Calculated properties

r2SCAN run on triclinic F12Hg6OSb2 (P1, triclinic) finished: density = 7.05 g/cm³, energy above competing phases = 47 meV/atom, cohesive energy = 2.76 eV/atom
PBE run on tetragonal O6SiTi2 (P42/mnm, tetragonal) finished: density = 4.16 g/cm³, energy above competing phases = 130 meV/atom, cohesive energy = 6.60 eV/atom
r2SCAN run on monoclinic Cl6IrK3 (P21/c, monoclinic) finished: density = 3.12 g/cm³, energy above competing phases = 22 meV/atom, cohesive energy = 3.39 eV/atom
r2SCAN run on ZrSi2-type Ge2Hf finished: density = 10.07 g/cm³, energy above competing phases = -20 meV/atom, cohesive energy = 5.19 eV/atom, states at Fermi level = 0.26 per eV per atom
r2SCAN+rVV10 run on hexagonal BrIn2La2 (P63/mmc, hexagonal) finished: density = 6.40 g/cm³, energy above competing phases = 126 meV/atom, cohesive energy = 4.06 eV/atom, states at Fermi level = 0.55 per eV per atom
r2SCAN+U run on cubic Ni6O8Se (Fm-3m, cubic) finished: density = 6.20 g/cm³, energy above competing phases = 167 meV/atom
r2SCAN run on cubic K2MgO12V4 (P213, cubic) finished: density = 3.06 g/cm³, energy above competing phases = 44 meV/atom, cohesive energy = 5.52 eV/atom
PBEsol run on tetragonal O2Rh (P42/mnm, tetragonal) finished: density = 7.298 g/cm³, mean distance to the nearest neighbour = 1.939 Å, lattice constant a = 4.465 Å, lattice constant c = 3.079 Å, mean distance from the Rh site to its 6 nearest neighbours = 1.955 Å [measured: density = 7.2 g/cm³, a = 4.489, c = 3.09 Å (rutile)]
PBEsol run on tetragonal AlAs3Ga2 (I-4m2, tetragonal) finished: density = 4.755 g/cm³, mean distance to the nearest neighbour = 2.454 Å, lattice constant a = 4.014 Å, lattice constant c = 16.96 Å, mean distance from the As site to its 4 nearest neighbours = 2.455 Å
r2SCAN+rVV10 run on cubic BaF12P2 (Pa-3, cubic) finished: density = 3.45 g/cm³, energy above competing phases = -35 meV/atom, cohesive energy = 4.53 eV/atom
r2SCAN run on trigonal Al3Ni2Pt (P-3m1, trigonal) finished: density = 8.58 g/cm³, energy above competing phases = 33 meV/atom, cohesive energy = 5.08 eV/atom, states at Fermi level = 0.39 per eV per atom
r2SCAN run on LiBaAs (P63/mmc) finished: density = 4.44 g/cm³, cohesive energy = 3.35 eV/atom
r2SCAN+U run on trigonal Ca2CrO6Sb (P-31c, trigonal) finished: density = 4.54 g/cm³, energy above competing phases = 73 meV/atom
PBE run on tetragonal Au4CsSn3 (P4/mmm, tetragonal) finished: density = 9.55 g/cm³, energy above competing phases = 92 meV/atom, cohesive energy = 2.97 eV/atom, states at Fermi level = 0.43 per eV per atom
r2SCAN run on tetragonal Cu2F6KRb (P4/nbm, tetragonal) finished: density = 4.43 g/cm³, energy above competing phases = 0 meV/atom, cohesive energy = 3.85 eV/atom
PBE run on rhombohedral BF4H3O (R3, rhombohedral) finished: density = 1.43 g/cm³, energy above competing phases = -25 meV/atom, cohesive energy = 4.33 eV/atom
r2SCAN run on TlBiSnS4 (Pmma) finished: density = 5.30 g/cm³, energy above competing phases = 26 meV/atom, cohesive energy = 3.22 eV/atom
LDA run on rhombohedral H2NbO6Ta (R32, rhombohedral) finished: density = 7.077 g/cm³, mean distance to the nearest neighbour = 1.551 Å, lattice constant a = 4.621 Å, lattice constant c = 28.31 Å, mean distance from the H site to its 3 nearest neighbours = 1.444 Å
r2SCAN+rVV10 run on rhombohedral N3ZnZr2 (R3m, rhombohedral) finished: density = 6.60 g/cm³, energy above competing phases = 70 meV/atom, cohesive energy = 6.09 eV/atom, states at Fermi level = 0.21 per eV per atom
r2SCAN+rVV10 run on rhombohedral BaO3Te (R3m, rhombohedral) finished: density = 6.11 g/cm³, energy above competing phases = 97 meV/atom, cohesive energy = 4.71 eV/atom
PBEsol run on B2 OsZr finished: density = 13.65 g/cm³, mean distance to the nearest neighbour = 2.812 Å, lattice constant a = 3.247 Å, mean distance from the Os site to its 8 nearest neighbours = 2.812 Å [measured: a = 3.263 Å (diffraction)]
r2SCAN run on BaSrBiTaO6 (P21) finished: density = 7.68 g/cm³, energy above competing phases = 23 meV/atom, cohesive energy = 5.88 eV/atom
PBEsol run on Zr2TaB6 (R-3m) finished: density = 8.153 g/cm³, mean distance to the nearest neighbour = 2.024 Å, lattice constant a = 5.419 Å, lattice constant c = 10.29 Å, mean distance from Zr to its 12 nearest neighbours = 2.492 Å, mean distance from Ta to its 12 nearest neighbours = 2.488 Å
r2SCAN run on NaBiCu2O4 (Imm2) finished: density = 6.97 g/cm³, cohesive energy = 3.86 eV/atom